Simulation summary

Calculations on the (0 0 1) facet of NbGe (#198) (10.2 Å film) with PBEsol yield a density of states within about 0.2 eV of the Fermi energy of 0.516 states/eV per atom.
Calculations on the (1 0 0) facet of tetragonal WCoSr₂O₆ (11.0 Å film) with LDA (remark: not the ground state) yield a density of states within about 0.2 eV of the Fermi energy of 0.474 states/eV per atom, a spin polarization near the Fermi level of -99.91 % and a maximum spin magnetic moment on a single atom of 2.491 Bohr magnetons.
With vdW-DF3-opt1, we obtain for Ag₅Y₂Si₂ (#123) a density of states within about 0.2 eV of the Fermi energy of 0.512 states/eV per atom.
Calculations on CuEuAs (#109) with r2SCAN yield a density of states within about 0.2 eV of the Fermi energy of 1.524 states/eV per atom, a spin polarization near the Fermi level of 99.73 % and a maximum spin magnetic moment on a single atom of 6.482 Bohr magnetons. Experiment gives CuEuAs (hexagonal BeZrSi-type, P63/mmc) an ordered moment of 6.95 μB (for Eu, 1.5 K, powder neutron diffraction).
With PBEsol, we obtain for Pb₂TiLiO₆ (#87) a density of states within about 0.2 eV of the Fermi energy of 0.314 states/eV per atom.
Calculations on MoVW₂ (#225) with HSE06 yield a density of states within about 0.2 eV of the Fermi energy of 0.338 states/eV per atom and a mean magnitude of the group velocity on the Fermi surface of 8.210 10⁵ m/s.
With PBEsol, we obtain for Ir₂HfTiY (#119) (on the lattice of YTiNbIr2) a density of states within about 0.2 eV of the Fermi energy of 0.816 states/eV per atom, a direction-averaged Drude plasma frequency of 3.100 eV, a Drude ħω_p (ab-plane component) of 3.090 eV, an ω_p ∥ c of 3.120 eV, a mean ρ_0 × λ over crystal directions of 16.15 10⁻¹⁶ Ω m² and an in-plane ρ_0 × λ (⊥ c) of 16.31 10⁻¹⁶ Ω m².
Calculations on In₃MgBa₂ (#8) (at 1.5 GPa) with r2SCAN yield a density of states within about 0.2 eV of the Fermi energy of 0.486 states/eV per atom.